First-principles data

* MgCuP in P63/mmc: PW91 D(E) averaged from about 0.2 eV below to about 0.2 eV above E$_F$ 0.113 states/eV per atom
* ZnScGaO$_4$ in #160, temperature: 300, carriers: electrons, doping: 19: r2SCAN high-frequency dielectric constant used as input to AMSET 4.0, ε$_s$ (AMSET input) 14.5, effective phonon energy for polar optical scattering 71 meV, longitudinal elastic constant c$_l$ (input to AMSET) 278 GPa
* GeAs2Te4 in R-3m: r2SCAN+D4 calculated band-gap energy 0.29 eV
* bromellite (BeO), -1.5% equibiaxial strain in (0001): PBE calculated band-gap energy 7.65 eV [experiment: unstrained BeO (wurtzite, P63mc): band gap 10.6 eV]
* ordered Al$_{0.5}$In$_{0.5}$Sb in #115: PET-OMAD-S (machine-learned potential) G$_{Hill}$ 23.83 GPa, Hill-averaged Young's modulus 60.99 GPa, frequency of the highest optical mode at Γ in the computed cell 302.6 1/cm, energy relative to the composition-weighted average of AlSb and InSb in their F$\bar{4}$3m forms 8.386 meV per atom, ν$_H$ 0.280, longitudinal wave velocity of the polycrystalline aggregate 3.930 km s⁻¹
* SnS:Na (10% SnSe, [Na] = 10^18.55 cm⁻³, growth temperature 400 °C, anion share 0.85): HSE (33% exact exchange) acceptor ionization energy 0.00156 eV
* CsInF$_3$ in #225: DD-r2SCANH with spin-orbit coupling DD-r²SCANH E$_g$(min. direct) − E$_g$(fundamental) 0.36 eV
* LiMn$_2$Sn$_2$S$_8$ in #5: r2SCAN (remark: the magnetic order is undecided) maximum local magnetic moment 3.57 μ_B, magnetisation μ$_{0M}$ 0.13 T, abs((N_↑ − N_↓)/(N_↑ + N_↓)) at E$_F$ 63 %, ferromagnetic stabilization energy relative to the lowest competing magnetic order -9.9 meV per magnetic atom